Simulation summary

crystal; space group; system; theory; remark; result; experimental value
C40 MoSi2(0001) surface; -; film thickness 8.8 Å; PBE; -; work function Φ 4.17 eV; MoSi2 (I4/mmm): work function = 4.5 eV (approximate mid-value of reported values)
sphalerite-type CdTe; -; -1% equibiaxial strain in (001); Stillinger-Weber (force field); without LO-TO splitting; highest Γ-point phonon frequency 172 cm-1; unstrained CdTe (F-43m): highest zone-centre phonon = 141 cm⁻¹ (Raman scattering)
Cu2CrMnO4; C2/c; -; PBE+U; -; formation energy per atom -1.50 eV per atom; -
Ca2RhAl; R3m; -; r2SCAN; -; "theoretical density 3.02 g/cm^3; E_hull (compound itself excluded from the hull) 88 meV/atom; cohesion energy 3.80 eV per atom; N(E_F) 0.62 per eV per atom"; -